PBEsol, quasi-harmonic to first order, at constant pressure run on hexagonal Zr6FeAl2 in P-62m, #189 finished: isobaric heat capacity Cp at room temperature (PBEsol) = 219.6 J/(mol K)
PET-OMAD, quasi-harmonic to first order, at constant pressure (on a structure that the potential relaxed and DFT didn't) run on rhombohedral LiNO3 in R-3c, #167 finished: molar heat capacity Cp at room temperature using a machine-learning force field = 84.0 J/(mol K); vs measured: heat capacity 83.3 J/(mol K) (298 K)
PET-OMAD-S (machine-learned potential) run on tetragonal AgAu in P4/mmm, #123 finished: αV/3 (300 K) = 13.26 10⁻⁶/K, average Grüneisen parameter at room temperature = 2.215, Cp at room temperature = 50.04 J/(mol K), entropy S at T = 298.15 K = 87.72 J/(mol K); vs measured: Au0.5Ag0.5 (alloy, Fm-3m): linear thermal expansion coefficient 16.4 10⁻⁶/K (273 to 373 K, weighing in water at several temperatures)
PET-OMAD-S (machine-learned potential) run on tetragonal CdTl2Te4 in I-4, #82 finished: softest optical mode frequency at q = 0 (negative if unstable) = 39.44 cm^-1, αV/3 (300 K) = 8.643 10⁻⁶/K, average Grüneisen parameter at room temperature = 0.550, Cp at room temperature = 172.13 J/(mol K), entropy S at T = 298.15 K = 358.40 J/(mol K)